DFT results

[AM05] tantalum monoxide (TaO) (space group P4/nmm, no. 129), uniaxial strain ∥ [001]: +2.4%: average volume per atom = 11 Å3/atom; vs measured: unstrained TaO (Fm-3m): volume = 10.50 Å³/atom (diffraction)
[GFN1-xTB (tight binding)] Al1 Pd8 (space group I4/mmm, no. 139), 3 GPa: average volume per atom = 15 Å3/atom
[r2SCAN+D3(BJ)] C16H10HgN4S4 (space group C2): average volume per atom = 12 Å3/atom; vs measured: volume = 12.51 Å³/atom (105 K, diffraction)
[r2SCAN+U] F6 K1 Tl2 W1 (space group P2_1/c, no. 14): average volume per atom = 19 Å3/atom